Calculated properties

We ran DFT-HSE06 on P-4m2 Si3Ge(112) [diamond structure (110)] on F-43m GaP(110) (remark: not checked against measurements) and found that its valence offset (film less substrate) is 0.69 eV and its conduction offset (film less substrate) is -0.69 eV. When Mg3Pd2Ga2 (R-3m, #166) is calculated with DFT-r2SCAN, the electrons per atom (filled shells, Pd 4d) is 9.4, the band centre from the Fermi level (filled shells, Pd 4d) is -3.70 eV, the electrons per atom (filled shells, Ga 4s) is 1.4, the band centre from the Fermi level (filled shells, Ga 4s) is -6.64 eV, the electrons per atom (filled shells, Ga 4p) is 2.9 and the band centre from the Fermi level (filled shells, Ga 4p) is -2.90 eV. When Os3As2 (P-3m1, #164) (under +1.5% shear between [0001] and [11-20]) is calculated with DFT-HSE06, the lowest optical phonon at the zone centre (negative if imaginary) is 81.14 cm⁻¹. When Mn2BrCl3 (C2/m) is calculated with r2SCAN+U+rVV10, the hole density of states mass is 3.6 m_e, the effective density of valence states at 300 K is 1.7e+20 per cm³ and the distance to the next valence band of its spin is 0.07 eV. When AuPSeS (P1, #1) is calculated with r2SCAN+D3(BJ), the density is 6.035 g/cm³, the mean distance to the nearest neighbour is 2.167 Å, the lattice constant a is 6.162 Å, the lattice constant b is 6.334 Å, the lattice constant c is 6.353 Å and the mean distance from S to its nearest neighbour is 2.081 Å. When pyrite-type nickel diselenide is calculated with DFT (LDA), the spin moment of Ni is 0.00 μB. We ran DFT-r2SCAN on WRhPt2 (I-4m2, #119) and found that its reflectance (450 nm) is 65 %, its reflectance (550 nm) is 65 %, its reflectance (633 nm) is 60 % and its reflectance (650 nm) is 60 %. When Co3PtAl4 (P4/mmm, #123) is calculated with r2SCAN+SOC, the magnetic anisotropy constant is -3.71 MJ/m³ and the magnetic anisotropy energy is -0.76 meV per magnetic atom. We ran MACE-MPA-0 (machine-learned potential) on MgZrSc5Sn (Amm2, #38) and found that its volume is 23 Å³ per atom. We ran DFT-r2SCAN on La3Pd7Ge4 (C2/m) and found that its plasma frequency is 2.68 eV, its rms Fermi velocity is 3.35 ×10⁵ m/s, its resistivity times mean free path is 24.7 ×10⁻¹⁶ Ω m², its lowest plasma frequency is 2.33 eV, its highest plasma frequency is 3.08 eV and its resistivity times mean free path along best axis is 18.7 ×10⁻¹⁶ Ω m². When TiHf2Ga (P4/mmm, #123) (at the lattice parameters of TiNb2Ga) is calculated with vdW-DF-cx (remark: doubtful), the mean Fermi velocity is 2.305 10⁵ m/s. We ran DFT-r2SCAN on MnAl4 (Cm, #8) and found that its mean Bader basin volume (Mn) is 22.3 Å³ and its mean Bader basin volume (Al) is 12.8 Å³. We ran DFT-PBEsol on Ca2Sc2O5 (C2/m, #12) and found that its static dielectric constant is 17. When scheelite-type barium molybdate(VI) is calculated with DFT-r2SCAN, the thermal expansion at 300 K (a) is 5.8 ppm/K, the thermal expansion at 300 K (b) is 5.8 ppm/K and the thermal expansion at 300 K (c) is 23.0 ppm/K. Experimentally, it has a linear thermal expansion coefficient of 8.53 10⁻⁶/K (powder, 298 to 1273 K, high-temperature X-ray diffraction). We ran HSE06+SOC on SnTe2S6 (C2/m, #12) and found that its undoped conductivity over relaxation time (600 K) is 0.00022 ×10¹⁸ per Ω m s and its undoped conductivity over relaxation time (900 K) is 0.014 ×10¹⁸ per Ω m s. We ran DFT-HSE06 on ordered SnS0.4Se0.2Te0.4 (R-3m, #166) (+1.6% (0001) biaxial strain) and found that its computed band gap is 0.0 eV. When RbNaPtS2 (Cmc21, #36) is calculated with DFT-r2SCAN, the nearest neighbours (Pt–S) is 2.37 Å, the nearest neighbours (Na–S) is 2.86 Å and the nearest neighbours (Rb–S) is 3.20 Å. We ran DFT-r2SCAN on MnFe3Co3 (Fmm2, #42) (+1.2% strain applied along the [010] axis) and found that its longest distance from Co to its first shell of neighbours is 2.498 Å and its mean transverse strain is -0.230 %. We ran DFT-r2SCAN on Al3Ge (Pm-3m, #221) and found that its reflectance (450 nm) is 91 %, its reflectance (550 nm) is 92 %, its reflectance (633 nm) is 92 % and its reflectance (650 nm) is 92 %. When PdGa5 (I4/mcm) is calculated with DFT-r2SCAN, the shear modulus is 43.9 GPa, the Young's modulus is 113 GPa, the Poisson ratio is 0.28, the density is 7.36 g/cm³, the hydrostatic bulk modulus is 84.8 GPa and the universal anisotropy index is 0.33. When Cs2GeSe3 (P21/c, #14) is calculated with r2SCAN+rVV10, the net magnetic moment is 0.0 μB per atom. We ran r2SCAN with HSE06 band edges on the Ti_{Nb} defect in corundum-type Mg4Nb2O9 (remark: further charges may be stable) and found that its transition level below conduction band (+2/0) is 4.78 eV. When YGa3 (Pm-3m) (-3% biaxial strain in the (001) plane) is calculated with DFT-PBEsol (remark: without LO-TO splitting), the highest zone-center phonon frequency is 234 cm⁻¹. When NaGa2PaBr8 (P2/m, #10) is calculated with r2SCAN+rVV10 shifted to the HSE06 gap, the computed onset above band gap is 0.23 eV, the onset of direct absorption at 10 per μm is 2.08 eV, the direct absorption at 589 nm is 11 per μm and the efficiency of an ideal solar cell 0.5 μm thick by direct absorption is 23.9 %. When electrons in Rb2PtH4 (P42/mnm) is calculated with HSE06+SOC, the Seebeck coefficient at 300 K (doping 1e+18 per cm³) is -669 μV/K, the Seebeck coefficient at 300 K (doping 1e+19 per cm³) is -471 μV/K, the Seebeck coefficient at 300 K (doping 1e+20 per cm³) is -276 μV/K and the Seebeck coefficient at 300 K (doping 1e+21 per cm³) is -93 μV/K. When Zn3In (I4/mmm) (on the lattice of Pd3In) is calculated with r2SCAN+SOC, the density of states within about 0.2 eV of the Fermi level is 0.271 states/eV per atom. We ran r2SCAN+U+rVV10 on Cs3MgMn2Cl9 (R3m, #160) and found that its electron density of states mass is 8.5 m_e, its effective density of conduction states at 300 K is 6.2e+20 per cm³, its distance to the next conduction band of its spin is 0.02 eV, its hole mass is 5.8 m_e, its hole density of states mass is 6.3 m_e and its effective density of valence states at 300 K is 4e+20 per cm³. When Cs2Au2Si (C2/c, #15) is calculated with DFT-HSE06, the computed band gap is 0.0 eV. When Au5Sn in contact with GaN(10-10) is calculated with DFT-r2SCAN, the interface energy is 0.84 J/m². When rhombohedral Bi(0001)/tetragonal LaOF(101) is calculated with r2SCAN+rVV10, the shortest distance across is 2.61 Å and the interface dipole is 0.79 eV. We ran r2SCAN+rVV10, from the Fermi surface on TlTe3 (Im-3m, #229) and found that its mean plasma frequency is 7.23 eV. We ran DFT-r2SCAN on MgPtAl3 (Pnma) and found that its volume is 18 Å³ per atom.